{"formula": "C16H18N4O2", "sg": "P-1, #2", "lab value": "volume = 9.10 Å³/atom (296 K, diffraction)", "xc": "r2SCAN+rVV10", "cell volume per atom [Å³ per atom]": 8.4}
{"formula": "Pb5Ti5O14", "sg": "P1", "xc": "r2SCAN+U shifted to the HSE06 gap", "calculated optical absorption onset relative to Eg [eV]": 0.09, "direct absorption edge (α = 10 μm⁻¹) [eV]": 1.96, "α at 589 nm (direct transitions only) [per μm]": 13, "theoretical maximum power conversion efficiency of a 0.5 μm thick solar cell from direct absorption [%]": 29.5}
{"formula": "magnesium zinc cadmium oxide Mg4ZnCdO6", "sg": "C2, #5", "case": "uniaxially strained by +2% along [010], zero transverse strain", "xc": "DFT-PBEsol", "hole effective mass (harmonic mean over directions) [m₀]": 0.929, "E_strain [meV atom⁻¹]": 3.177, "axial stress under uniaxial loading (tensile positive) [GPa]": 5.476}
{"formula": "Zn2Te2O7", "sg": "P1, #1", "xc": "DFT (r2SCAN)", "44 component of the elastic stiffness tensor in Voigt notation [GPa]": 41.7, "55 component of the elastic stiffness tensor in Voigt notation [GPa]": 37.6, "66 component of the elastic stiffness tensor in Voigt notation [GPa]": 34.4, "14 component of the elastic stiffness tensor in Voigt notation [GPa]": 4.1, "15 component of the elastic stiffness tensor in Voigt notation [GPa]": -11.9, "16 component of the elastic stiffness tensor in Voigt notation [GPa]": -8.7}
{"formula": "intermetallic LaCoCuGa2", "sg": "P4/nmm, #129", "xc": "DFT (r2SCAN)", "5d-projected electron count per La site in the occupied bands": 2.3, "centre of gravity of the occupied La 5d states with respect to the Fermi energy [eV]": -2.46, "4f-projected electron count per La site in the occupied bands": 0.2, "centre of gravity of the occupied La 4f states with respect to the Fermi energy [eV]": -1.71, "3d-projected electron count per Co site in the occupied bands": 7.9, "centre of gravity of the occupied Co 3d states with respect to the Fermi energy [eV]": -1.84}
{"formula": "gallium aluminum oxide Ga4Al2O9", "sg": "P-3c1, #165", "xc": "DFT (r2SCAN)", "total magnetic moment per atom [μ_B/atom]": 0.00}
{"formula": "C7H7NO3", "sg": "P-1", "xc": "r2SCAN+rVV10", "45 component of the elastic stiffness tensor in Voigt notation [GPa]": -0.5, "46 component of the elastic stiffness tensor in Voigt notation [GPa]": 1.0, "56 component of the elastic stiffness tensor in Voigt notation [GPa]": -3.1}
{"formula": "GaIBr", "sg": "P1, #1", "xc": "r2SCAN+rVV10", "[011]-direction electron mass [m₀]": 0.28, "effective electron mass at 4° to the a* axis [m₀]": 0.45, "effective mass mn* for electrons 5° away from [01−1] [m₀]": 0.69}
{"formula": "indium tantalum niobium oxide In2TaNbO8", "sg": "P2, #3", "xc": "OFR2", "strong-absorption edge at α = 10 × 10⁴ cm⁻¹ [eV]": 3.931, "reflectivity at 589 nm [%]": 16.95, "index of refraction at 589 nm": 2.400, "k at 589 nm": 0.000, "index of refraction at 193 nm": 1.882, "k at 193 nm": 1.384}
{"formula": "Ga2Si2S7", "sg": "C2/m, #12", "xc": "SCAN", "remark": "doubtful", "hole effective mass (harmonic mean over directions) [m₀]": 1.599}
{"formula": "strontium gallium phosphide SrGa2P2", "sg": "P2/m, #10", "xc": "DFT (r2SCAN)", "r2SCAN gap without SOC [eV]": 0.74}
{"formula": "silver aluminum ditelluride (AgAlTe2)", "sg": "I-42d, #122", "case": "neutral Al vacancy (V_Al), μ_Al at the Al-rich limit", "xc": "DFT (r2SCAN)", "formation enthalpy [eV]": 3.39}
{"formula": "Mg2Ir3Sn", "sg": "Cmmm", "case": "119Sn Mössbauer spectrum", "xc": "DFT (r2SCAN)", "isomer shift (IS) at the Sn site relative to CaSnO3 or SnO2 [mm/s]": 1.04, "electric quadrupole splitting at the tin nucleus [mm/s]": -0.44, "Vzz at the Sn nucleus [×10²¹ V/m²]": 5.06, "Sn quadrupolar asymmetry parameter ηQ": 0.59}
{"formula": "intermetallic FeCo", "sg": "P4mm, #99", "xc": "DFT (r2SCAN)", "wavelength of the dip in reflectivity [nm]": 520, "dip reflectance [%]": 49}
{"formula": "zinc lutetium aluminum selenide ZnLuAlSe4", "sg": "I-4, #82", "case": "at 4 GPa", "xc": "DFT-PBEsol", "strong-absorption edge at α = 10 × 10⁴ cm⁻¹ [eV]": 2.523, "reflectivity at 589 nm [%]": 34.01, "index of refraction at 589 nm": 3.795, "k at 589 nm": 0.109, "index of refraction at 193 nm": 1.741, "k at 193 nm": 2.252}
{"formula": "HfSiOxNy glass (Hf:Si = 94:6, O:N = 60:40)", "xc": "DFT (r2SCAN)", "remark": "a learned potential made the glass", "static dielectric constant ε0": 21.752}
{"formula": "C32H36FeN4", "sg": "P-1", "xc": "r2SCAN+rVV10", "energy above the convex hull [meV atom⁻¹]": 121, "cohesive energy [eV atom⁻¹]": 4.93, "density [g/cm^3]": 1.46}
{"formula": "C12H18N4O", "sg": "P-1, #2", "xc": "hybrid DFT (HSE06)", "calculated band gap [eV]": 5.78}
{"formula": "Y3Zn2Si4", "sg": "C2/m", "case": "(001) surface, 15.7 Å film", "xc": "DFT (r2SCAN)", "work function [eV]": 4.29}
{"formula": "sodium indium neptunium chloride Na2InNpCl6", "sg": "R3, #146", "xc": "hybrid DFT (HSE06)", "calculated band gap [eV]": 3.76}
{"formula": "SrMgPdGa2", "sg": "Imm2", "xc": "DFT (r2SCAN)", "magnitude of CQ(Mg) [MHz]": 2.21, "highest pure quadrupole resonance frequency of magnesium [MHz]": 0.602, "Vzz at the Pd nucleus [×10²¹ V/m²]": 9.24, "Pd quadrupolar asymmetry parameter ηQ": 0.02, "magnitude of CQ(Pd) [MHz]": 147, "highest pure quadrupole resonance frequency of palladium [MHz]": 44.2}
{"formula": "rubidium sodium indium phosphide Rb2NaInP2", "sg": "Ibam, #72", "xc": "r2SCAN+rVV10", "Vzz at the P nucleus [×10²¹ V/m²]": -5.78, "P quadrupolar asymmetry parameter ηQ": 0.01}
{"formula": "Ga2ScAlO6", "sg": "C2/m", "xc": "hybrid DFT (HSE06)", "calculated minimum direct energy gap [eV]": 3.610, "hole effective mass (harmonic mean over directions) [m₀]": 1.200}
{"formula": "Ba2As6O11", "sg": "P1, #1", "xc": "DFT (r2SCAN)", "maximum e33 over all directions [C/m2]": 0.86, "highest longitudinal piezoelectric coefficient g [mV m/N]": 256}